Simulation summary

With HSE06, we obtain for the I_Cl defect (site 2 of 3) in Cl9Cs5Nb2S4 in Immm, No. 71 (substituted fraction x = 1/18) a calculated max. energy gap near EF of 2.859 eV and a calculated HOMO-LUMO energy gap ΔEHL of 2.859 eV.
With r2SCAN, we obtain for Ca3Pd in Cmcm, No. 63 an imaginary dielectric function ε2 (interband only) at 0.5 eV of 79, an imaginary dielectric function ε2 (interband only) at 0.75 eV of 52, an imaginary dielectric function ε2 (interband only) at 1 eV of 31, an imaginary dielectric function ε2 (interband only) at 1.25 eV of 19, an imaginary dielectric function ε2 (interband only) at 1.5 eV of 12 and an imaginary dielectric function ε2 (interband only) at 2 eV of 5.7.
With r2SCAN, we obtain for 8H perovskite Ba4NaO12Ru3 an elastic stiffness constant C11 of 184 GPa, an elastic stiffness constant C12 of 65.4 GPa, an elastic stiffness constant C13 of 59.6 GPa, an elastic stiffness constant C33 of 179 GPa and an elastic stiffness constant C44 of 43.9 GPa.
With HSE06, we obtain for CeNa2S4Sr in P2/m, No. 10 a calculated bandgap energy of 2.06 eV.
Calculations on CsHgScF6 in P312 with SCAN0 yield a calculated bandgap energy of 6.45 eV.
Calculations on YNi4Pt in F-43m with r2SCAN yield a ratio of absorption cross-section to particle volume for a small sphere suspended in water at wavelengths of 400 to 700 nm of 17 μm²/μm³ and a ratio of absorption cross-section to particle volume for a small sphere suspended in water at wavelengths of 700 to 1350 nm of 3.6 μm²/μm³.
Calculations on InGa5P6 in P-4m2 with PET-MAD-S 1.6 (machine-learned potential) yield an orientation-averaged phonon thermal conductivity at 300 K of 45.12 W/m-K, a κ_lat ⊥ c at 300 K of 52.70 W/m-K, a κL along the c axis at 300 K of 29.97 W/m-K and an isotropic average of the lattice thermal conductivity tensor at 300 K in the absence of isotopic disorder of 47.48 W/m-K.
With r2SCAN, we obtain for AsKO2Te2Ti4 in P4/mmm, No. 123 a volume of 19.6 Å^3/atom.
Calculations on Al2GeH2O6 in C2/c, No. 15 with r2SCAN yield an Al 3p orbital occupancy per atom of 0.7, a band center ε_3p − E_VBM of occupied Al states of -3.66 eV, a Ge 4s orbital occupancy per atom of 0.6, a band center ε_4s − E_VBM of occupied Ge states of -7.24 eV, a Ge 4p orbital occupancy per atom of 1.0 and a band center ε_4p − E_VBM of occupied Ge states of -4.06 eV.
With r2SCAN, we obtain for CsMnO4 in Pnma, No. 62 a formation energy of -1.60 eV per atom.
With r2SCAN, we obtain for Gd2S5Sn in Pbam, No. 55 a compression modulus of 82 GPa.
Calculations on MoTe8W3 in P-6m2, No. 187 with r²SCAN+rVV10 shifted to the HSE06 gap yield a calculated absorption onset energy minus bandgap of 0.19 eV, an optical absorption edge at 10 μm⁻¹ (direct transitions only) of 1.59 eV, a direct absorption coefficient at 589 nm of 25 per μm and an ideal solar conversion efficiency of a 0.5 micron thick PV cell without phonon-assisted absorption of 28.3 %.
With r²SCAN+rVV10, we obtain for SrSc2Te4 in Cmcm an energy above the convex hull of 33 meV atom⁻¹, a cohesive energy of 4.50 eV per atom, a ρ_calc of 5.32 g/cm3 and a SOC-corrected formation energy of -1.578 eV per atom.
Calculations on Cu2Se3Tl in C2/m, No. 12 with HSE06 yield a formation energy of -0.25 eV per atom.
With r²SCAN+rVV10, we obtain for Cs3AuTe in P21/m an energy above the convex hull of 17 meV atom⁻¹, a cohesive energy of 2.60 eV per atom, a ρ_calc of 5.26 g/cm3 and a SOC-corrected formation energy of -0.849 eV per atom.
With r2SCAN, we obtain for Y3NiIn3Ge2 in P-62m an inverse volume compressibility of 81.4 GPa.
With r²SCAN+rVV10, we obtain for NaSbSe2 in C2/c, No. 15 an electric field gradient Vzz at Na of 0.48 ×10²¹ V/m², an asymmetry parameter of the electric field gradient at Na of 0.12, an unsigned quadrupole coupling constant (QCC) of Na of 1.21 MHz, a highest-frequency Na NQR line of 0.605 MHz, an electric field gradient Vzz at Sb of -17.4 ×10²¹ V/m² and an asymmetry parameter of the electric field gradient at Sb of 0.85.
Calculations on Bi2Mg2Rh in I41/amd, No. 141 with r²SCAN+rVV10 yield a formation energy of -0.20 eV per atom.
With r²SCAN+rVV10, we obtain for C20H24Cd2Cl4N2O4 in P-1, No. 2 an energy above the convex hull of 127 meV atom⁻¹, a cohesive energy of 4.66 eV per atom and a ρ_calc of 1.99 g/cm3.
With M05, we obtain for Al5As3InSb3 in P3m1, No. 156 a calculated max. energy gap near EF of 1.736 eV and a calculated HOMO-LUMO energy gap ΔEHL of 1.736 eV.
With r²SCAN shifted to the HSE06 gap, we obtain for Mg5SSe4 in Immm, No. 71 a calculated absorption onset energy minus bandgap of 1.13 eV, an optical absorption edge at 10 μm⁻¹ (direct transitions only) of 4.66 eV, a direct absorption coefficient at 589 nm of 0.00 per μm and an ideal solar conversion efficiency of a 0.5 micron thick PV cell without phonon-assisted absorption of 0.3 %.
Calculations on C40 NbSi2 in P6222 with r2SCAN yield a volume of 14.6 Å^3/atom. As measured, NbSi2 (P6222) has a volume of 14.60 Å³/atom (diffraction).
Calculations on K4NaH5 in R-3m with r²SCAN shifted to the HSE06 gap yield a refractive index n (λ → ∞) of 1.60, a high-frequency dielectric constant ε∞ of 2.55, a real part of the complex refractive index at 589 nm of 1.64, an optical anisotropy Δn in the long-wavelength limit of 0.004, a birefringence Δn at 589 nm of 0.005 and an Abbe no. of 18.
Calculations on IrAg2CuAl4 in P3m1 (+1.6% uniaxial strain along [11-20]) with r2SCAN yield a minimum optical phonon frequency ω_min at the Γ point (imaginary modes negative) of 39.91 cm-1.
With r2SCAN, we obtain for Co3Fe2Pd in P4mm, No. 99 (at the lattice parameters of Fe2Co3Ni) a density of electronic states g(E) within roughly 0.2 eV on either side of the Fermi level of 0.576 states/eV per atom, a spin polarization ratio near the Fermi energy of -53.06 % and a maximum spin magnetic moment on a single atom of 2.921 Bohr magnetons.
With r2SCAN, we obtain for a (311)-oriented surface of B6InNi20Sn2 in Fm-3m, No. 225 (spin-unpolarized) a surface formation energy of 2.25 J m⁻².
Calculations on Mg8Cd15SnSe16S8 in P1 with HSEsol yield a bandgap calculated with spin–orbit coupling (SOC) of 1.31 eV, a ρ_calc of 4.64 g/cm3 and an energy above the convex hull of competing phases of 65 meV atom⁻¹.
With r²SCAN+rVV10 and r²SCAN, we obtain for In2S3 in Imm2 a largest squared electromechanical coupling factor for thickness-shear vibration of 8.6 %, a thin-film piezo coefficient e31f (max.) of 0.34 C/m2 and a highest piezoelectric harvester figure of merit of 1.6 GPa.
Calculations on Mg8RuAg2 in Immm with r2SCAN yield a product of resistivity and electron mean free path along the least favourable axis of 33.8 ×10⁻¹⁶ Ω m².
Calculations on CHf3N3Zr in Pm-3m, No. 221 with r2SCAN yield a reflectivity at 450 nm of 30 %, a reflectivity at 550 nm of 81 %, a reflectivity at 633 nm of 86 % and a reflectivity at 650 nm of 87 %.
Calculations on Fe2HHg2Rh4Sc in I4/mmm, No. 139 with r2SCAN yield a highest magnetic moment on any atom of 3.43 Bohr magnetons, a saturation magnetization of 0.00 T, an absolute value of the spin polarization at EF of 0.00 % and a FM stabilisation energy against the most favourable competing order of -62.6 meV per magnetic atom.
With r2SCAN, we obtain for AlTi4N3 in P63/mmc an elastic stiffness constant C11 of 437 GPa, an elastic stiffness constant C12 of 108 GPa, an elastic stiffness constant C13 of 108 GPa, an elastic stiffness constant C33 of 395 GPa and an elastic stiffness constant C44 of 170 GPa.